Simulation summary

MoSSe/MoS₂ van der Waals heterostructure by r2SCAN+rVV10 with HSE06 band edges (remark: this method failed a lab check: barrier for holes) → hole barrier from the lower sheet into the upper -0.617 eV
germanium oxide (GeO₂) (#141), temperature: 300, bands: hse06, carriers: electrons, doping: 19 by strained cells' stresses (r2SCAN) → longitudinal modulus, as AMSET was given it 333 GPa
NbRuPt (Cmcm) by DFT (r2SCAN) → states at Fermi level with spin-orbit coupling 0.90 per eV per atom, cohesive energy with spin-orbit coupling 6.32 eV/atom
Rb6Zn2O5 (C2/m) by r2SCAN shifted to the HSE06 gap → refractive index at 589 nm (at 42° from c) 1.73, refractive index at 589 nm (along b) 1.82, refractive index at 589 nm (at 42° from a) 1.84
copper(II) selenate (CuSeO₄) (#11), T = 300 K by DFT (r2SCAN) → median speed (heat carriers along the worst direction) 1.8 km/s, median lifetime (heat carriers along the worst direction) 5.1 ps
Sc3RuC4 (C2/m) by DFT (r2SCAN) → mean Bader charge (Sc) 1.68 e, mean Bader charge (Ru) -0.15 e, mean Bader charge (C) -1.22 e
Sc₂HfCu (#123) by DFT (r2SCAN) → density of states within about 0.2 eV of the Fermi level 1.030 states/eV per atom, mean Fermi velocity 2.775 10⁵ m/s
(001)-oriented orthorhombic YbCoO₃ surface, 10.0 Å thick film by hybrid DFT (HSE06) (remark: 4f levels left out) → calculated band gap 2.91 eV
SrCuO2 (Cmcm), -3% biaxial strain in the (010) plane, other dimensions held by r2SCAN+SOC (remark: doubtful: a missing or small moment may come from starting with too little spin, or none) → calculated band gap 0.00 eV [experimental value: unstrained SrCuO2 (Cmcm): band gap 1.42 eV (single crystal, 300 K, polarized absorption)]
Ba2RuF8 (C2/m) by DFT (r2SCAN) → quadrupole coupling size (Ru) 183 MHz, highest NQR line (Ru) 54.8 MHz
ullmannite-type IrSbSe by DFT (r2SCAN) → hole Frohlich coupling 0.213, hole polaron binding 5.4 meV, hole polaron mass 0.42 m_e, mean longitudinal polar phonon 25 meV
LaZr₂Ir₂ (#139), P = 2 GPa by DFT (r2SCAN) → lowest optical phonon at the zone centre (negative if imaginary) 76.76 cm⁻¹
Zn₀.₁₁₁Mg₀.₈₈₉Te (#216), random-alloy phase by hybrid DFT (HSE06) → calculated band gap 3.15 eV
KGaPbS₄ (#82) by DFT-PBEsol → volume 29.1 Å³ per atom
defect chalcopyrite ZnGa2S4 (I-4), S on Zn's site by r2SCAN with HSE06 band edges (remark: further charges may be stable) → zero phonon line (hole capture at charge -1) 2.14 eV, relaxation energy (hole capture at charge -1) 1.02 eV, mean phonon energy (hole capture at charge -1) 20 meV, lower bound on the Huang Rhys factor (hole capture at charge -1) 50.9, classical barrier to nonradiative capture (hole capture at charge -1) 0.31 eV, emission peak if radiative (hole capture at charge -1) 1.13 eV
Zn₄MnS₅ (#156), T = 600 K by DFT (r2SCAN) → frequency below which heat is carried in 100 nm grains (50%) 63 cm-1, frequency below which heat is carried in 100 nm grains (90%) 136 cm-1
IrCu₂Al₄ (#65), P = 3 GPa by r2SCAN+SOC → density of states within about 0.2 eV of the Fermi level 0.224 states/eV per atom
vanadia (V₂O₅) (#87) by DFT (r2SCAN) → net moment 0.00 μB per atom
Na2MgSiSe4 (I-42m) by DFT (r2SCAN) → lowest optical phonon at the zone centre (negative if imaginary) 65.71 cm⁻¹, mean electronic relative permittivity 4.937, long-wavelength refractive index (mean over directions) 2.222, birefringence (extraordinary less ordinary index) 0.133
Sr2YOsO6 (P21/c) by DFT (r2SCAN) → mean on site force constant (Sr) 97 N/m, mean on site force constant (Y) 268 N/m, mean on site force constant (Os) 640 N/m, mean on site force constant (O) 185 N/m
Cr2Fe3Al3 (Immm) by DFT (r2SCAN) → mean Bader charge (Cr) 0.06 e, mean Bader charge (Fe) -1.59 e, mean Bader charge (Al) 1.55 e
(170)-oriented YGaAlSi surface (#63) by DFT (r2SCAN) → surface energy 0.81 J/m²
yttrium oxyselenide (Y₂O₂Se) (#164) by DFT (r2SCAN) → electronic permittivity 5.07, ionic permittivity 8.40, refractive index 2.25, birefringence 0.001, reflectance below the gap 0.148, electronic polarisability 11.9 Å³ per formula unit
monoclinic CoC₂O₄·2H₂O by r2SCAN+U+rVV10 → calculated least direct gap 3.07 eV